r2SCAN predicts that SmCo4B4 in P42/n, no. 86 has a ΔEf of -0.42 eV/atom.
In experiments on Nd2Zr2O7 (Fd-3m), the formation enthalpy is -4122 kJ/mol (298 K). optB86b-vdW predicts that pyrochlore Nd2Zr2O7 has a ΔEf of -3.65 eV/atom.
r2SCAN predicts that CsBaHgF6 in Imma, no. 74 has a ΔEf of -2.65 eV/atom.
r2SCAN gives Nb8O in Fmmm, no. 69 a ΔEf of -0.47 eV/atom.
r2SCAN predicts that a disordered solid solution of (Ba0.893Sr0.107)2In2O5 in Ima2, no. 46 has a ΔEf of -2.32 eV/atom.
Experiment gives CoGa3 (P42/mnm) a formation enthalpy of -118 kJ/mol (by high-temperature direct synthesis calorimetry). r2SCAN predicts that CoGa3 in P42/mnm, no. 136 has a ΔEf of -0.18 eV/atom.
PET-OMat-S (machine-learned potential) predicts that Cr2TiNbHf2N6 in C2, no. 5 has a ΔEf of -1.19 eV/atom.
r2SCAN predicts that ScAsO3 in C2/c, no. 15 has a ΔEf of -2.53 eV/atom.
r2SCAN gives Sc6Bi2P in P-62m, no. 189 a ΔEf of -0.82 eV/atom.
r2SCAN gives SnGeTe2S2 in C2, no. 5 a ΔEf of -0.24 eV/atom.
SevenNet-0 (machine-learned potential) predicts that Rb4Ta3NbO12 in Im-3m has a ΔEf of -2.54 eV/atom.
r2SCAN predicts that EuTaO4 in C2/c, no. 15 has a ΔEf of -3.25 eV/atom.